Calculated properties

| formula | space group | case | theory | remark | highest optical phonon frequency at Γ [1/cm] | measured |
|---|---|---|---|---|---|---|
| barium silicide (BaSi$_{2}$) | #191 | -2% biaxial strain in the (11-20) plane | HSE06 hybrid DFT | without LO-TO splitting | 449 | BaSi2 (orthorhombic, Pnma): highest zone-centre phonon = 486 cm⁻¹ (film, Raman microscopy) |